Calculated properties

1. CaNi4O8 (R-3m): DFT-r2SCAN maximum local magnetic moment 1.66 μB, volume magnetization μ0M 0.00 T, min(E_non-FM) − EFM -5 meV per magnetic atom
2. Ca2Rh5InGe2 (P4/mbm): DFT-r2SCAN unscreened free-carrier plasma energy ħω_p 3.53 eV, smallest eigenvalue of the unscreened plasma frequency tensor 2.39 eV, lowest plasmon excitation energy 12.50 eV, localized surface plasmon resonance quality factor −ε1/ε2 at 633 nm 0.23, fraction of incident sunlight absorbed by an opaque specimen 45 %, VLT (10 nm film) 30 %
3. aluminum monoxycarbide (I-42d): DFT-r2SCAN C13 124.2 GPa, C33 283.9 GPa, C44 135.8 GPa, νH 0.273
4. BaV2O6 (P-31m): DFT-r2SCAN distance between the nearest vanadium and oxygen atoms 1.86 Å, distance between the nearest barium and oxygen atoms 2.72 Å
5. Ta2WMoP4 (P-6m2), neutral Ta vacancy, 32-atom supercell: PBEsol+DMFT maximum long-time d-shell magnetic moment in the paramagnetic phase 0.116 μB, maximum short-time (τ = 0) d-shell moment 1.736 μB
6. Hf2CoAs (P2_1/m): DFT-r2SCAN formation energy per atom -0.76 eV/atom
7. NaAg4Br5 (I4/mmm): optB88-vdW calculated lowest direct bandgap 2.170 eV
8. ZrHfN2 (Pmmn), on the lattice of ZrTiN2: DFT (LDA) N(E) within ~0.2 eV of EF 0.273 states/eV per atom
9. Ce4RuAt5 (C2/m): r2SCAN+rVV10 energy separation to the next valence band of the same spin 0.17 eV
10. Fm-3m YN(100) on R-3m CdCN2(01-12): r2SCAN+rVV10 with HSE06 band edges ΔEv (YN relative to CdCN2) 0.90 eV, ΔEc (YN relative to CdCN2) -1.64 eV
11. TiGeO4 (Cmmm): Boltzmann equation in the hybrid HSE06 coherence (tunnelling) conductivity normalised to total κL at 300 K (HSE06 + BTE) 2.57 %, κ_lat anisotropy (most conductive over least conductive direction) at T = 300 K in HSE06 1.9, smallest principal value of the lattice thermal conductivity tensor at 300 K (HSE06) 14.15 W/m-K, mean phonon Γ/ω (HSE06, 300 K) 2.4 %, direction-averaged lattice thermal conductivity κ_lat at 300 K from the HSE06 phonon BTE 19.05 W/m-K
12. W3S4 (R-3): DFT-r2SCAN formation energy per atom -0.59 eV/atom
13. Bi2MgTe4 (Fd-3m): r2SCAN+rVV10 calculated smallest valence-to-conduction band separation at the same k-point 1.78 eV
14. BaRhIrSn2 (I-4m2), +2.4% (100) biaxial strain: DFT-HSE06 calculated Eg 0.00 eV
15. delafossite SmCuO2(01-12) slab, O termination above SmCu, from the bulk band edges: DFT-r2SCAN (remark: 4f levels left out) E_vac − E_VBM 4.74 eV
16. MgZn2SbS4 (I-42m): DFT-HSE06 N(E) within ~0.2 eV of EF 0.666 states/eV per atom
17. Li4Pt3Si (R32): HSE06+SOC ni(300 K) 1.4e+21 per cm³, ni(600 K) 1.5e+21 per cm³, ni(900 K) 1.6e+21 per cm³
18. SnSiF6 (C2/c): DFT-r2SCAN average electron effective mass 0.87 m0
19. Lu3HfN4 (Cmmm), on the lattice of Y3HfN4: LAK N(E) within ~0.2 eV of EF 0.133 states/eV per atom
20. CaRhCu (Pnma): DFT-r2SCAN cell volume per atom 18.1 Å3/atom
21. SrCaGa2Si2 (P63/mmc): DFT-r2SCAN mean imaginary part of the interband dielectric function from 800 to 2500 nm 15
22. Pd2AgAs (Cmcm): DFT-r2SCAN ε″ (interband, 3 eV) 12, ε″ (interband, 5 eV) 6.8
23. Bi2Fe2Ga2O9 (Pbam), (010) surface, ending in Bi over 2 O and Ga, from the bulk band edges: r2SCAN+U surface electron affinity 3.47 eV
24. Sc2GeO5 (C2/c), holes in the valence band: HSE06+SOC thermopower at 300 K for a doping level of 1e+18 cm⁻³ 728 μV/K, thermopower at 300 K for a doping level of 1e+19 cm⁻³ 529 μV/K, thermopower at 300 K for a doping level of 1e+20 cm⁻³ 330 μV/K, thermopower at 300 K for a doping level of 1e+21 cm⁻³ 124 μV/K
25. CsRbCdCa2O4 (Cm): DFT-PBEsol formation energy per atom -1.81 eV/atom
26. RbNaZnTe2 (C2/c): r2SCAN+rVV10 average electron effective mass 0.22 m0
27. Sc2SeS2 (Immm): r2SCAN+rVV10 largest eigenvalue of κ_lat (r2SCAN, phonon BTE, T = 300 K) 13.30 W/m-K
28. Sr6TeSe2S3 (C2/m), evaluated at temperature T = 300 K: r2SCAN+rVV10 phonon thermal conductivity along the a axis 5.0 W/m-K, κL,b 5.3 W/m-K, lattice thermal conductivity κl in the c direction 4.7 W/m-K
29. SrMg5Sb4 (P-3m1): r2SCAN+rVV10 shifted to the HSE06 gap index of refraction at 589 nm for light polarized perpendicular to the c-axis 3.81, RI at 589 nm (along c) 4.19
30. Ga2Al6N7P (P3m1), Zn substituting for Ga (next to 1 N), 25% Zn: DFT (LDA) N(E) within ~0.4 eV of EF 0.057 states/eV per atom
31. spinel ZnGa2O4 (Fd-3m): RPBE (remark: without LO-TO splitting) highest optical phonon frequency at Γ 642 cm^-1; vs expt.: highest zone-centre phonon 714 cm⁻¹ (Raman)
32. NiPdPt (Cmcm): DFT-r2SCAN principal component of the electric field gradient at the nickel site 1.08 ×10²¹ V/m², abs(CQ) for Ni 4.22 MHz, highest nuclear quadrupole resonance frequency of nickel 2.11 MHz, principal component of the electric field gradient at the palladium site 1.76 ×10²¹ V/m², EFG asymmetry parameter η at the Pd site 0.00